{"compound": "Ba2NdSbO6", "space_group": "R-3", "system": "Nd on Ba's site", "method": "r²SCAN with HSE06 band edges", "number of unpaired electrons outside 4f shells in charge state +1": 0.00, "number of unpaired electrons outside 4f shells in charge state 0": 1, "number of unpaired electrons outside 4f shells in charge state -1": 0.00}
{"compound": "SrZnOTe(100) surface", "space_group": "Cmc21, #36", "system": "10.6 Å film", "method": "HSE06", "calculated E_g (direct) [eV]": 2.997}
{"compound": "SrNiSi", "space_group": "P-6m2", "method": "Meep, on r²SCAN", "WGP ER (λ = 365 nm) [dB]": 10.8, "transmittance of the wire-grid polariser at a wavelength of 365 nm [%]": 57}
{"compound": "Na2CeF6", "space_group": "P321, #150", "method": "r2SCAN", "Ce 5d orbital occupancy per atom": 1.2, "normalized first moment of the occupied Ce 5d projected density of states about the VBM [eV]": -2.36, "Ce 4f orbital occupancy per atom": 0.7, "normalized first moment of the occupied Ce 4f projected density of states about the VBM [eV]": -1.35, "F 2p orbital occupancy per atom": 5.5, "normalized first moment of the occupied F 2p projected density of states about the VBM [eV]": -1.21}
{"compound": "Cu2InAlSe4", "space_group": "I-4, #82", "system": "Sn_In, in the growth that favours it most", "method": "r²SCAN with HSE06 band edges", "defect formation energy of the +1 charge state for E_F at the valence band edge [eV]": -0.30, "defect formation energy of the 0 charge state for E_F at the valence band edge [eV]": 0.78, "defect formation energy of the -1 charge state for E_F at the valence band edge [eV]": 2.24}
{"compound": "Zn4InP5", "space_group": "P21/m", "method": "r²SCAN+rVV10", "density [g/cc]": 4.49, "energy relative to competing phases [meV/atom]": 38, "cohesion energy [eV per atom]": 2.97}
{"compound": "FeCo2NiN", "space_group": "P4/mmm, #123", "method": "r2SCAN", "Fe 3d partial density of states at the Fermi level per eV per Fe atom": 0.64, "Co 3d partial density of states at the Fermi level per eV per Co atom": 0.75, "Ni 3d partial density of states at the Fermi level per eV per Ni atom": 0.81, "N 2p partial density of states at the Fermi level per eV per N atom": 0.17}
{"compound": "K5AgO2Se", "space_group": "P4/mmm, #123", "system": "on the lattice of K5AgO2Po", "method": "HISS", "calculated E_g (direct) [eV]": 3.278, "directionally averaged hole effective mass (harmonic mean) [m0]": 1.715, "G_H [GPa]": 10.69, "Hill-averaged Young's modulus [GPa]": 26.91, "elastic constant C11 [GPa]": 34.52, "elastic constant C12 [GPa]": 5.63}
{"compound": "HgGeS", "space_group": "P3m1, #156", "method": "r²SCAN with spin–orbit coupling", "spin splitting of the valence band [meV]": 9, "spin splitting Δ_CB [meV]": 1, "linear spin-splitting coefficient of the conduction band [eV Å]": 0.28}
{"compound": "CuAl2-type Ta2Ni", "space_group": "I4/mcm", "method": "PBEsol+DMFT", "largest local d moment surviving at long times in the paramagnet [μB]": 0.048, "instantaneous d-shell moment (maximum over sites) [μB]": 1.083}
{"compound": "ThHg3", "space_group": "P63/mmc", "method": "r2SCAN", "width of the photon-energy range with hyperbolic dispersion [eV]": 0.00, "mean ε2 over 800–2500 nm (interband only, no Drude term)": 53}
{"compound": "Ni4Au2Ag3", "space_group": "C2/m, #12", "method": "HSE06", "mean density of states in a window of roughly ±0.2 eV centred on E_F [states/eV per atom]": 0.265, "spin polarization near E_F [%]": -10.12, "largest single-site spin moment (m_max) [μB]": 1.031}
{"compound": "Sr2CdO2Cl2", "space_group": "C2/m, #12", "method": "HSEsol, of the electrons alone, at long wavelengths", "birefringence Δn": 0.024, "refractive index (RI)": 1.798}
{"compound": "Pa-3 PdSb2(110) on Fm-3m SrO(100)", "method": "r²SCAN+rVV10", "shortest interatomic distance across the interface [Å]": 2.14, "interface dipole potential [eV]": 2.42}
{"compound": "KCdNiCl6", "space_group": "C2, #5", "method": "HSE06", "largest magnitude of the magnetisation integrated over one Ni-centred atomic sphere [μB]": 1.08}
{"compound": "C9H11NOS", "space_group": "P-1, #2", "method": "r²SCAN+rVV10", "average volume per atom [A^3/atom]": 9.3, "observed": "volume = 10.03 Å³/atom (223 K, diffraction)"}
{"compound": "Cd2ZnSe2S", "space_group": "Cmc21, #36", "system": "neutral V_Se, Se-rich", "method": "r²SCAN+rVV10", "E_f [eV]": 2.91}
{"compound": "CaAl12O19", "space_group": "P63/mmc", "method": "r2SCAN", "Tr(ε_∞)/3": 3.08}
{"compound": "Hf2TiN2", "space_group": "P63mc, #186", "method": "r2SCAN", "shear modulus [GPa]": 110, "Young's modulus (Y) [GPa]": 281}
{"compound": "Ti3V3Pt2", "space_group": "Pmm2, #25", "method": "r2SCAN", "maximum spin moment within an atomic sphere [μB]": 0.92}
{"compound": "ZrVO4", "space_group": "P21/c, #14", "method": "r²SCAN+U", "convex hull distance ΔE_hull [meV/atom]": 92, "density [g/cc]": 5.05}
{"compound": "HgThV2O8", "space_group": "I-4m2, #119", "method": "r2SCAN", "calculated E_g (direct) [eV]": 3.00, "calculated band gap in the presence of spin-orbit coupling [eV]": 2.97}
{"compound": "NiPd4Pt", "space_group": "C2/m, #12", "method": "r²SCAN with spin–orbit coupling", "magnetic anisotropy energy density [MJ/m³]": 2.14, "MAE [meV per magnetic atom]": 1.2, "μ₀H_a [T]": 15, "magnetic hardness parameter κ": 4.59, "upper bound on (BH)_max [kJ/m³]": 25, "spin-only saturation magnetization μ₀M_s [T]": 0.36}
{"compound": "SrHf2F10", "space_group": "C2/c, #15", "method": "r2SCAN", "Hf quadrupolar coupling constant C_Q (absolute value) [MHz]": 873, "position of the highest-frequency peak in the hafnium NQR spectrum [MHz]": 185}
{"compound": "GdMnSi", "space_group": "P4/nmm, #129", "method": "r2SCAN", "real part of the dielectric constant at a wavelength of 633 nm": 7.5, "imaginary dielectric function ε_2(633 nm)": 17}
{"compound": "a-Hf33.33O66.67 (at.%)", "system": "Ru_i", "method": "HSE06", "remark": "this method missed its lab check; a learned potential made the glass", "standard deviation over sites of the vertical charge transition level above the VBM, charge +1 to 0 [eV]": 0.12, "standard deviation over sites of the vertical charge transition level above the VBM, charge 0 to +1 [eV]": 0.26}
{"compound": "BaFeF4", "space_group": "Cmc21, #36", "method": "r²SCAN+rVV10", "density [g/cc]": 5.04, "energy relative to competing phases [meV/atom]": 28, "cohesion energy [eV per atom]": 5.10, "observed": "density = 4.74 g/cm³"}
{"compound": "Ca5Ag2Bi5", "space_group": "C2/m", "method": "r²SCAN+rVV10", "EFG V_zz (Ag) [×10²¹ V/m²]": 5.63, "η_Q(Ag)": 0.19}
{"compound": "WZn3As4", "space_group": "P-43m", "method": "r²SCAN+rVV10", "formation enthalpy [eV per atom]": -0.07}
{"compound": "TaWSe2Te2", "space_group": "P3m1, #156", "system": "+1% biaxial strain in the (0001) plane", "method": "rVV10", "softest optical mode frequency at q = 0 (negative if unstable) [cm⁻¹]": 17.96}
{"compound": "Sr2As", "space_group": "I4/mmm", "method": "r²SCAN+rVV10", "percentage change in lattice constant a for a volume change of 1%": 0.41, "axial strain ε_c (%) at a volume strain of 1%": 0.18}
{"compound": "ScPt5Al2", "space_group": "I4/mmm, #139", "method": "r2SCAN", "shear modulus [GPa]": 88.9, "Young's modulus (Y) [GPa]": 234, "negative ratio of transverse to axial strain": 0.31, "density [g/cc]": 14.8, "K [GPa]": 210, "universal anisotropy factor A_U": 0.34}